Laboratory data

- NaHoS2 (NaFeO2 type, R-3m, hexagonal axes, 12 atoms per cell): conventional cell volume (experimental) 267.7 Å³, or 22.31 Å³ per atom
- Li2CdPb (F-43m, Z = 4, diffraction): conventional cell volume (experimental) 319.6 Å³, or 19.97 Å³ per atom
- Rb2U3Te2O14 (P-1, Z = 1, diffraction): conventional cell volume (experimental) 367.9 Å³, or 17.52 Å³ per atom
- NaBrO3 (G0_1 (NaClO3 type), P213, 20 atoms per cell, diffraction): conventional cell volume (experimental) 303.5 Å³, or 15.17 Å³ per atom
- AgI (wurtzite, P63mc, Z = 2): conventional cell volume (experimental) 137.3 Å³, or 34.32 Å³ per atom
- Zn10NiB8Rh18 (P4/mbm, Z = 2, diffraction): conventional cell volume (experimental) 893.5 Å³, or 12.07 Å³ per atom
- EuRu2Ge2 (CeAl2Ga2 type, I4/mmm, 10 atoms per cell): conventional cell volume (experimental) 186.6 Å³, or 18.66 Å³ per atom
- Y3Sc2Al3O12 (Ia-3d, Z = 8, diffraction): conventional cell volume (experimental) 1848 Å³, or 11.55 Å³ per atom
- Mo (bcc, Im-3m, 2 atoms per cell, 338 K, high purity): conventional cell volume (experimental) 31.18 Å³, or 15.59 Å³ per atom
- Ni3Sn (Pm-3m, Z = 1, diffraction): conventional cell volume (experimental) 52.1 Å³, or 13.02 Å³ per atom
- CdEu (CsCl type, Pm-3m, 2 atoms per cell): conventional cell volume (experimental) 62.1 Å³, or 31.05 Å³ per atom
- TiS2 (1T, P-3m1, Z = 1): conventional cell volume (experimental) 57.06 Å³, or 19.02 Å³ per atom
- MnSn2 (I4/mcm, Z = 4, 157 K, diffraction): conventional cell volume (experimental) 239.3 Å³, or 19.94 Å³ per atom
- ScCo4B (P6/mmm, Z = 2): conventional cell volume (experimental) 144.9 Å³, or 12.07 Å³ per atom
- ErH2 (β (fluorite), Fm-3m, Z = 4, 300 K): conventional cell volume (experimental) 134.9 Å³, or 11.24 Å³ per atom
- HfSnPt (F-43m, 12 atoms per cell, diffraction): conventional cell volume (experimental) 251.2 Å³, or 20.94 Å³ per atom
- InI3 (R-3, hexagonal axes, 24 atoms per cell, 300 K, powder XRD): conventional cell volume (experimental) 923.5 Å³, or 38.48 Å³ per atom
- C10H7IN2O (P-1, Z = 2, 293 K, diffraction): conventional cell volume (experimental) 528.3 Å³, or 12.58 Å³ per atom
- NbIrTe4 (orthorhombic layered, Pmn21, 24 atoms per cell, single crystal, 300 K, single-crystal X-ray diffraction): conventional cell volume (experimental) 623.8 Å³, or 25.99 Å³ per atom
- PrH2 (face-centred cubic, Fm-3m, 12 atoms per cell): conventional cell volume (experimental) 167.7 Å³, or 13.98 Å³ per atom
- VPb2Se2ClO8 (P21, 28 atoms per cell, 293 K, diffraction): conventional cell volume (experimental) 440.9 Å³, or 15.75 Å³ per atom
- LaCo12B6 (SrNi12B6 type, R-3m, hexagonal axes, 57 atoms per cell, 300 K): conventional cell volume (experimental) 589.7 Å³, or 10.35 Å³ per atom
- HgY (CsCl type, Pm-3m, 2 atoms per cell, 298 K): conventional cell volume (experimental) 49.92 Å³, or 24.96 Å³ per atom
- H12AuC4N (P4/nmm, Z = 2, 93 K, diffraction): conventional cell volume (experimental) 313.7 Å³, or 8.71 Å³ per atom
- SmVO4 (wakefieldite (tetragonal), I41/amd, 24 atoms per cell, powder XRD Rietveld): conventional cell volume (experimental) 335.1 Å³, or 13.96 Å³ per atom
- CaAl2Zn2 (I4/mmm, 10 atoms per cell): conventional cell volume (experimental) 198.8 Å³, or 19.88 Å³ per atom
- K5Te3 (I4/m, Z = 4, diffraction): conventional cell volume (experimental) 1202 Å³, or 37.56 Å³ per atom
- SmF3 (P6322, 24 atoms per cell, diffraction): conventional cell volume (experimental) 301.7 Å³, or 12.57 Å³ per atom
- SrSi2 (P4132, 12 atoms per cell, single crystal, 295 K, single-crystal X-ray diffraction): conventional cell volume (experimental) 279.2 Å³, or 23.27 Å³ per atom
- Li2S (Fm-3m, Z = 4): conventional cell volume (experimental) 186.7 Å³, or 15.56 Å³ per atom
- SrIr2 (MgCu2 type, Fd-3m, 24 atoms per cell): conventional cell volume (experimental) 453.7 Å³, or 18.90 Å³ per atom
- MgSb2O6 (P42/mnm, 18 atoms per cell, diffraction): conventional cell volume (experimental) 197.4 Å³, or 10.97 Å³ per atom